Within r2SCAN meta-GGA, orthorhombic Ag₂F₇ScZn (Imm2) is found to have a magnitude of the Sc quadrupole coupling constant of 13.6 MHz and a max. NQR freq. (Sc) of 2.85 MHz.
A Te atom occupying a Sb lattice site (Te_Sb) in tetragonal GaIr₂Nb₂Sb (I-42d) (optimal growth conditions for forming the defect) was studied in r2SCAN with HSE06 band edges (remark: further charges may be stable), where its formation energy with the Fermi level at midgap equals 0.11 eV.
Within MACE-MPA-0 (machine-learned potential), tetragonal Ge₂Ni₂PdRh (P4mm) (uniaxial [100] strain of +1.5%, laterally clamped) is found to have an energy relative to the unstrained structure of 1.824 meV atom⁻¹ and a uniaxial normal stress (compression negative) of 2.849 GPa.
Within r2SCAN meta-GGA, a (20-21) slab of hexagonal Fe₃Ge₂Zr (P6/mmm) (slab: large) is found to have a ΔE_H* (r2SCAN) of -0.78 eV, a ΔE_O* (r2SCAN) of -2.11 eV and an E_ads(H) − E_ads(O) (r2SCAN) of 1.33 eV.
Within r2SCAN meta-GGA, cubic InIrMgPt (F-43m) is found to have a volume per atom of 16 Å³ per atom.
Experimentally, Co2MnSn (Fm-3m) has a volume of 13.57 Å³/atom (diffraction). Within DFT (PBEsol), Heusler Co₂MnSn is found to have a volume per atom of 13 Å³ per atom.
Within r2SCAN meta-GGA, tetragonal GaInNa₂Se₄ (I-4) is found to have a mean electronic dielectric constant ε∞ of 4.899, an isotropically averaged refractive index n(λ → ∞) of 2.213 and a Δn (ne − no) of 0.027.
Within r2SCAN meta-GGA, Mg3Pt2Sn (Pmc21) is found to have an average Bader volume of Mg of 6.2 Å³, an average Bader volume of Pt of 35.2 Å³ and an average Bader volume of Sn of 21.5 Å³.
monoclinic BaBi₂O₂₄Ru₈ (Cm) was studied in r2SCAN+rVV10, where its largest atom-resolved magnetic moment equals 1.35 μB, its μ0M equals 0.00 T and its ferromagnetic stabilization energy relative to the lowest competing magnetic order equals -201 meV per magnetic atom.
Within PET-OMat-S (machine-learned potential), tetragonal Cu₂IrNi (I4/mmm) is found to have a lowest zone-centre optic mode frequency (negative when imaginary) of 129.6 cm-1.
Within r2SCAN and r2SCAN+rVV10, Cs2WS4 (Pnma) is found to have a low-frequency dielectric constant of 6.
Ti3Pd2In2 (R-3m) was studied in r2SCAN meta-GGA, where its intraband plasma frequency equals 2.34 eV, its Fermi-surface rms average of vF equals 2.95 ×10⁵ m/s, its ρ·λ equals 29.3 ×10⁻¹⁶ Ω m², its ħω_p,min equals 2.27 eV, its largest principal plasma frequency equals 2.47 eV and its resistivity–mean free path product along the best axis equals 27.7 ×10⁻¹⁶ Ω m².
Within HSE06 hybrid DFT, monoclinic FrI₃Ti (C2/m) is found to have a largest unsigned sphere-projected magnetic moment among titanium sites of 1.72 μB.
Within r2SCAN meta-GGA, tetragonal CuLaNSi (P4/nmm) is found to have an interband contribution to ε2 at 3 eV of 9.3 and an interband contribution to ε2 at 5 eV of 7.1.
monoclinic C₄H₁₂Ag₂N₄O₈Pt (P2₁/c) was studied in r2SCAN+D3(BJ) (remark: doubtful), where its directionally averaged hole effective mass (harmonic mean) equals 1.069 mₑ.
tetragonal La₂Ni₃RuSn₄ (P-4m2) was studied in r2SCAN meta-GGA, where its magnitude of the Ru quadrupole coupling constant equals 39.3 MHz and its max. NQR freq. (Ru) equals 11.8 MHz.
Within r2SCAN meta-GGA, monoclinic AlGaO₃ is found to have a distance to the convex hull of 2 meV atom⁻¹, an atomisation energy per atom of 5.69 eV per atom and a calculated density of 4.89 g/cm3.
When WO3 (P21/c) is measured, the smallest direct gap is 3.5 eV (direct optical gap, photoelectrochemical). Within HSE06 hybrid DFT, tetragonal tungsten trioxide (WO₃) (I-42d) is found to have a calculated minimum vertical gap between the valence and conduction bands of 4.60 eV.
Experiment gives YAl3 (P63/mmc) a formation enthalpy of -186 kJ/mol, or -0.481 eV per atom (at 298 K, by high-temperature Calvet calorimetry). BaPb3-type yttrium trialuminide was studied in DFT (PBEsol), where its formation energy equals -0.5 eV per atom.
BaCuInP2 (C2/m) was studied in r2SCAN meta-GGA (remark: elastically unstable), where its 11 component of the elastic stiffness tensor in Voigt notation equals 79.1 GPa, its 12 component of the elastic stiffness tensor in Voigt notation equals 22.4 GPa, its 13 component of the elastic stiffness tensor in Voigt notation equals 35.2 GPa, its 22 component of the elastic stiffness tensor in Voigt notation equals 116 GPa, its 23 component of the elastic stiffness tensor in Voigt notation equals 35.9 GPa and its 33 component of the elastic stiffness tensor in Voigt notation equals 98.1 GPa.
tetragonal C₂₀H₂₀S₄Sn (I-4) was studied in r2SCAN+rVV10, where its average Bader volume of Sn equals 18.1 Å³, its average Bader volume of C equals 11.5 Å³, its average Bader volume of H equals 6.7 Å³ and its average Bader volume of S equals 26.4 Å³.
Within r2SCAN meta-GGA, Sr2In6Sn (P-3m1) is found to have a calculated band gap of 0.0 eV.
Within r2SCAN meta-GGA, monoclinic La₆Si₁₁ (P2₁/c) is found to have an electronic density of states at the Fermi level N(EF) of 0.38 per eV per atom.
Within r2SCAN+rVV10, PbTe3 (P4/mmm) is found to have a magnetization M of 0.0 μ_B/atom.